Crystal	Symmetry	Case	observed	Functional	Volume per atom [A^3/atom]
K4Ca2Sb2Te	I4/mmm	-	-	r2SCAN+rVV10	41
ZnGa4O4(PO4)2	I-4	-	-	r2SCAN	14
TiNb2Au2	I4mm	-	-	r2SCAN	17
PaGeSb	P4/nmm	-	-	r2SCAN	25
CaMg2Ag	Pnma	-	-	r2SCAN	25
HfOBr2	Imm2	-	-	r2SCAN	26
Ti2AlC MAX phase	P63/mmc	-	-	PET-OMAD-S (machine-learned potential)	14
ordered Sr0.5Ca0.5RuO3	Pmc21	-	-	r2SCAN	12
NbAl2Ir	P4/mmm	-	-	LDA	15
Ti2Mo2CN	I-4m2	-	-	PBE	13
Cs2TeS2	Cmc21	-	-	r2SCAN+rVV10	36
galena (lead sulphide)	Fm-3m	at 3 gigapascals	PbS (Fm-3m) at ambient pressure: volume 26.06 Å³/atom (250 K, diffraction)	PBEsol	24